Task: estimate the DFT-HSE06 result for Ga₂In (C2/m).
Answer: D(E) averaged from about 0.4 eV below to about 0.4 eV above EF 0.377 states/eV per atom

Q: What does DFT-r2SCAN give for a neutral missing Ti atom in W₃V₂Ti₂ (R3̄m) (simulation box of 28 atoms)?
A: The D(E) averaged from about 0.4 eV below to about 0.4 eV above EF is 1.177 states/eV per atom.

Q: What does HISS give for Ga₄Ag₈Sr (P1̄)?
A: The D(E) averaged from about 0.4 eV below to about 0.4 eV above EF is 0.247 states/eV per atom.

Task: estimate the r2SCAN+SOC result for Pb₄Mg₃S₇ (R3̄m).
Answer: D(E) averaged from about 0.4 eV below to about 0.4 eV above EF 0.043 states/eV per atom

Task: estimate the DFT-HSE06 result for Al₈N₂P₄SbAs (Amm2) (-2.25% [001] uniaxial strain).
Answer: D(E) averaged from about 0.4 eV below to about 0.4 eV above EF 0.025 states/eV per atom

Task: estimate the DFT-PBEsol result for Y₄SiSb₂ (I4̄2d).
Answer: D(E) averaged from about 0.4 eV below to about 0.4 eV above EF 0.779 states/eV per atom

Task: estimate the DFT-HSE06 result for a neutral missing Zr atom (next to 12 Zr) in Zr₁₁Y (P6/mmm) (simulation box of 36 atoms).
Answer: D(E) averaged from about 0.4 eV below to about 0.4 eV above EF 0.870 states/eV per atom

Task: estimate the vdW-DF-cx result for FeMnGe (Pnma).
Answer: D(E) averaged from about 0.4 eV below to about 0.4 eV above EF 0.587 states/eV per atom, degree of spin polarisation around EF -46.19 % and largest atomic spin magnetic moment 2.939 μ_B

Task: estimate the WC result for Co (Fm-3m) (spins parallel).
Answer: D(E) averaged from about 0.4 eV below to about 0.4 eV above EF 1.156 states/eV per atom, degree of spin polarisation around EF -57.40 % and largest atomic spin magnetic moment 1.649 μ_B
As measured, Co (cubic close-packed (fcc), nanocrystalline, Fm-3m) has an ordered moment of 1.8 μB (film, 21.6 nm, for Co, 300 K, SQUID magnetometry).

Q: What does DFT-r2SCAN give for a Se-on-C substitution in MAX-phase niobium gallium carbide (sublattice concentration 1/8)?
A: The D(E) averaged from about 0.4 eV below to about 0.4 eV above EF is 0.460 states/eV per atom.

Task: estimate the DFT-r2SCAN result for kagome iron germanide.
Answer: D(E) averaged from about 0.4 eV below to about 0.4 eV above EF 0.540 states/eV per atom, degree of spin polarisation around EF -6.42 % and largest atomic spin magnetic moment 2.389 μ_B
Experiment gives it an ordered moment of 1.67 μB (hexagonal, for Fe, 4.2 K).

Q: What does DFT-PBEsol give for AgTeCl6 (Fm-3m)?
A: The D(E) averaged from about 0.4 eV below to about 0.4 eV above EF is 0.158 states/eV per atom.

Q: What does DFT-PBEsol give for Pb₃Cu₂MnSc₃ (Amm2)?
A: The D(E) averaged from about 0.4 eV below to about 0.4 eV above EF is 0.598 states/eV per atom, the degree of spin polarisation around EF is -41.39 % and the largest atomic spin magnetic moment is 3.537 μ_B.

Q: What does DFT-PBEsol give for Zr₅S₂ (C2/c)?
A: The D(E) averaged from about 0.4 eV below to about 0.4 eV above EF is 0.729 states/eV per atom, the polycrystalline shear modulus in the Voigt-Reuss-Hill approximation is 42.96 GPa, the Hill Young's modulus EH is 116.3 GPa, the polycrystalline Poisson's ratio ν (Hill average) is 0.353, the longitudinal sound speed in the polycrystalline material is 5.392 km s⁻¹ and the S-wave velocity of the polycrystalline material is 2.567 km s⁻¹.

Task: estimate the MS-PBEl result for Cu3Au-type Ni₃Mn.
Answer: D(E) averaged from about 0.4 eV below to about 0.4 eV above EF 0.695 states/eV per atom, degree of spin polarisation around EF 6.07 % and largest atomic spin magnetic moment 3.482 μ_B
Experimentally, it has an ordered moment of 3.18 μB (powder, for Mn, ordered, W = 0.905, neutron diffraction).

Q: What does DFT-r2SCAN give for an O-on-F substitution (5-fold site) in CuFr₂F₅ (P4/mmm) (doped with 20% oxygen) (remark: doubtful)?
A: The D(E) averaged from about 0.4 eV below to about 0.4 eV above EF is 0.368 states/eV per atom and the degree of spin polarisation around EF is -1.61 %.

Q: What does DFT-PBEsol give for Ta₃B₂S (P6₃/mmc)?
A: The D(E) averaged from about 0.4 eV below to about 0.4 eV above EF is 0.332 states/eV per atom, the polycrystalline shear modulus in the Voigt-Reuss-Hill approximation is 139.9 GPa, the Hill Young's modulus EH is 347.3 GPa, the elastic constant C11 is 383.1 GPa, the elastic constant C12 is 99.12 GPa and the elastic constant C13 is 172.2 GPa.

Q: What does OFR2 give for Cu₂Ca₂Sr (P4/mbm)?
A: The D(E) averaged from about 0.4 eV below to about 0.4 eV above EF is 0.704 states/eV per atom.

Q: What does LDA (VWN) give for Cd₂Zr₄O (P1̄)?
A: The D(E) averaged from about 0.4 eV below to about 0.4 eV above EF is 0.837 states/eV per atom.

Q: What does DFT-PBEsol give for a neutral missing Ag atom (site 1 of 3) in Zn₇Ag₅La (C2) (simulation box of 26 atoms)?
A: The D(E) averaged from about 0.4 eV below to about 0.4 eV above EF is 0.385 states/eV per atom.

Task: estimate the DFT-HSE06 result for Ga substituting for Si (site 1 of 2) in Ta2MoSi2C5 (P3m1) (1 in 8).
Answer: D(E) averaged from about 0.4 eV below to about 0.4 eV above EF 0.319 states/eV per atom

Q: What does N12 give for a Hf-on-Lu substitution in Pt₂LuSi₂ (P4/nmm) (sublattice concentration 1/8)?
A: The D(E) averaged from about 0.4 eV below to about 0.4 eV above EF is 0.439 states/eV per atom.

Q: What does SCAN+rVV10 give for Ni₄Ti₃Ge₄ (Immm) (under 6 GPa) (remark: doubtful: the average over energy may be far from the value at the Fermi level itself, and can even change the other way)?
A: The D(E) averaged from about 0.4 eV below to about 0.4 eV above EF is 0.522 states/eV per atom.

Q: What does DFT-PBEsol give for a neutral Si vacancy (site 7 of 7) in SnSi7C2 (Cm) (30-atom cell)?
A: The D(E) averaged from about 0.4 eV below to about 0.4 eV above EF is 0.154 states/eV per atom.

Task: estimate the optPBE-vdW result for a Pt-on-Pd substitution in Au₇Pd (Fm3̄m) (sublattice concentration 1/4).
Answer: D(E) averaged from about 0.4 eV below to about 0.4 eV above EF 0.295 states/eV per atom

Q: What does rev-vdW-DF2 give for a neutral Ga self-interstitial in Al₂GaY₈ (P1̄) (simulation box of 33 atoms)?
A: The D(E) averaged from about 0.4 eV below to about 0.4 eV above EF is 1.026 states/eV per atom.

Q: What does DFT-HSE06 give for a neutral missing Te atom (site 3 of 3) in La₂SbTe₃ (P4/nmm) (simulation box of 24 atoms) (remark: doubtful)?
A: The D(E) averaged from about 0.4 eV below to about 0.4 eV above EF is 0.215 states/eV per atom.

Q: What does DFT (LDA) give for MoNbTe₄ (P3̄m1)?
A: The D(E) averaged from about 0.4 eV below to about 0.4 eV above EF is 0.459 states/eV per atom.

Task: estimate the DFT-HSE06 result for a neutral Ca self-interstitial in RhPdCaGe₂ (I4̄m2) (simulation box of 25 atoms).
Answer: D(E) averaged from about 0.4 eV below to about 0.4 eV above EF 0.328 states/eV per atom

Task: estimate the DFT-r2SCAN result for a neutral Te self-interstitial in Mo₃TiS₆Te₂ (P1) (simulation box of 24 atoms) (remark: doubtful: the cells may differ in a second way, such as a distortion that only some of them made, so their differences needn't come from the stated change).
Answer: D(E) averaged from about 0.4 eV below to about 0.4 eV above EF 0.336 states/eV per atom

Task: estimate the DFT-HSE06 result for an Ir-on-Rh substitution in RhNbZr₂ (P4/mmm) (sublattice concentration 1/8).
Answer: D(E) averaged from about 0.4 eV below to about 0.4 eV above EF 0.761 states/eV per atom

Q: What does DFT-r2SCAN give for C₁₀H₆Cl₂AuI₄N₂ (P1̄) (remark: doubtful: the average over energy may be far from the value at the Fermi level itself, and can even change the other way)?
A: The D(E) averaged from about 0.4 eV below to about 0.4 eV above EF is 0.112 states/eV per atom.